At the r²SCAN+U level, Cu2K3HP4O14 [P-1] shows a minimum H–O interatomic distance of 1.20 Å, a minimum P–O interatomic distance of 1.50 Å, a minimum Cu–O interatomic distance of 1.95 Å and a minimum K–O interatomic distance of 2.71 Å.
At the r²SCAN level, Cd2Mg2Cs4As3P [Fmm2] shows a lowest optical phonon frequency at Γ (imaginary shown as negative) of 52.94 cm⁻¹.
According to r²SCAN, PtLi2Cl4 [P4/mmm] has a cohesive energy Ec including the spin-orbit interaction of 3.19 eV atom⁻¹.
According to r²SCAN, CmZnPO [R-3m] has a zinc electric field gradient (Vzz) of 2.86 ×10²¹ V/m², a η of the EFG at Zn of 0.01, a magnitude of the Zn quadrupole coupling constant of 8.43 MHz, a maximum zinc nuclear quadrupole resonance (NQR) frequency of 2.53 MHz, a phosphorus electric field gradient (Vzz) of 0.133 ×10²¹ V/m² and a η of the EFG at P of 0.30.
According to r²SCAN, Sr3Au2Al7 [R-3m] (remark: metallic, and in good metals electrons carry most of the heat) has a ratio of bulk modulus to shear modulus of 1.53, a longitudinal sound velocity vL of 4.76 km/s, a transverse acoustic velocity of 2.82 km/s, an average speed of sound of 3.12 km/s, a Debye characteristic temperature of 333 K and a minimum lattice thermal conductivity κ_min of 0.74 W m-1 K-1.
At the PBEsol level, Ba2Cd3AgGe4 [C222] shows a lowest optical phonon frequency at Γ (imaginary shown as negative) of 36.64 cm⁻¹.
According to HSE06, Rb6H4ClF [C2/m] has a formation energy from the elements of -0.90 eV atom⁻¹.
According to vdW-DF3-opt2, α-Fe2O3 [R-3c] (remark: in its own antiferromagnetic order) has a total magnetic moment per atom of 0.00 μB/atom. As measured, it has a saturation moment per atom of 0.002 μB (α (hematite), in a saturating field, along perpendicular to [111], weak ferromagnetic moment of canted antiferromagnet).
At the r²SCAN level, In2AgSr [R3m] shows an average Bader volume of Sr of 22.7 Å³, an average Bader volume of Ag of 27.2 Å³ and an average Bader volume of In of 32.6 Å³.
At the r²SCAN level, In3RhLa3Ge2 [P-62m] shows a mean imaginary part of the interband dielectric function from 800 to 2500 nm of 20.
According to r²SCAN, Ru3Ta [Pm-3m] has a SC gap of 0.97 meV, a superconducting gap spread of 59 %, a London magnetic penetration depth of 33 nm, a superconducting coherence length of 74 nm, a renormalized Sommerfeld coefficient γ0(1 + λep) of 16 mJ/(K² mol of formula units) and a D(EF) including both spins of 0.97 per eV per atom.
At the r²SCAN+rVV10 level, Mn2SeBr2 [R-3m] shows a minimum Mn–Br interatomic distance of 2.68 Å and a minimum Mn–Se interatomic distance of 2.71 Å.
According to r²SCAN + spin-orbit coupling, IrCo3Nb2 [P6_3/mmc] has a magnetocrystalline anisotropy coefficient of -7.12 MJ/m³ and a magnetic anisotropy energy (MAE) of -1.2 meV per magnetic atom.
At the PET-OMAD-S (machine-learned potential) level, NbGe2 [Fddd] shows a formation energy from the elements of -0.45 eV atom⁻¹. Measurements on NbGe2 (hexagonal, P6222) find a formation enthalpy of -87.1 kJ/mol (298 K, derived from disproportionation temperature and thermodynamic data).
At the r²SCAN level, Ir3LaB2 [P6/mmm] shows a calculated energy gap including spin-orbit interaction of 0.00 eV. Experiment gives it a band gap of 0 eV (a metal, no gap).
At the r²SCAN+rVV10 level, CuCr5 [P2/m] shows a D(E) averaged from about 0.4 eV below to about 0.4 eV above EF of 0.889 states/eV per atom.
At the r²SCAN level, InAg2BSe4 [I-4] shows an electron band mass of 0.13 m0.
At the r²SCAN level, A-type Lu2O3 [P-3m1] shows a hydrostatic pressure coefficient of the energy gap of 34.4 meV/GPa, a calculated band gap volume deformation potential of -5.58 eV, a calculated volume deformation potential of the minimum direct band gap of -5.58 eV and a K of 162 GPa. In the lab, Lu2O3 (Ia-3) shows a bulk modulus of 144 GPa (powder, equation of state).
At the r²SCAN level, In4Au3Ca2 [Pnma] (remark: metallic, and in good metals electrons carry most of the heat) shows a ratio of bulk modulus to shear modulus of 3.05, a longitudinal sound velocity vL of 3.30 km/s, a transverse acoustic velocity of 1.58 km/s, an average speed of sound of 1.77 km/s, a Debye characteristic temperature of 185 K and a minimum lattice thermal conductivity κ_min of 0.44 W m-1 K-1.
According to r²SCAN with HSE06 band edges, a Si atom occupying a B lattice site in λ-PrBO3 (Δμ at the growth limit of lowest defect ΔHf) has a formation energy with the Fermi level at midgap of 2.13 eV.
At the PBEsol level, MnGeF6 [P-1] shows an electron band mass of 0.61 m0.
At the r²SCAN+rVV10 shifted to the HSE06 gap level, ordered CuBr0.5Cl1.5 [C2/m] shows a calculated blueshift of the absorption onset from the bandgap of 0.73 eV, a photon energy at which the direct absorption coefficient reaches 10 μm⁻¹ of 2.64 eV, a direct-transition absorption coefficient α(589 nm) of 0.00 per μm and an ideal solar cell efficiency for a 0.5 μm thick absorber with direct absorption only of 8.0 %.
According to r²SCAN, AgAsF6 [Fm-3m] has a silver electric field gradient (Vzz) of 0.00 ×10²¹ V/m², an arsenic electric field gradient (Vzz) of 0.00 ×10²¹ V/m², a fluorine electric field gradient (Vzz) of 21.4 ×10²¹ V/m² and a η of the EFG at F of 0.00.
At the r²SCAN+rVV10 level, antipolar orthorhombic ZrO2 shows a shear modulus of 113 GPa and an E of 291 GPa. Measurements on ZrO2 (monoclinic, P21/c) find a shear modulus of 97 GPa (polycrystal, extrapolated to zero porosity). Measurements on ZrO2 (phase not stated) find a Young's modulus of 205 GPa (structural ceramic).